First-principles data

Ti<sub>2</sub>Cu<sub>5</sub>Ni<sub>5</sub> (No. 47), 1 + 1 superlattice by r2SCAN+rVV10 -> atomic volume 11.5 Å3/atom
Ge<sub>2</sub>O<sub>3</sub>(SO<sub>4</sub>) (No. 31) by r2SCAN+rVV10 -> atomic volume 14.0 Å3/atom
La<sub>2</sub>MnIr<sub>3</sub>P<sub>4</sub> (No. 115) by GGA-PBEsol -> atomic volume 16.4 Å3/atom
Hf<sub>4</sub>C<sub>3</sub>O (No. 166) by GGA-PBEsol -> atomic volume 12.2 Å3/atom
Fr4ZnAs2 (R-3m) by HSE -> atomic volume 48.7 Å3/atom
K<sub>2</sub>N<sub>2</sub>Cl (No. 12), +0.75% uniaxial strain along [100] by GGA-PBEsol -> atomic volume 23.1 Å3/atom
Cd3PCl3 (P-3m1) by r2SCAN+rVV10 -> atomic volume 25.6 Å3/atom; vs observed: volume 25.71 Å³/atom (diffraction)
Sr<sub>3</sub>Pb<sub>3</sub>N<sub>2</sub>Bi<sub>2</sub> (No. 164), at 1 GPa by GGA-PBEsol -> atomic volume 26.3 Å3/atom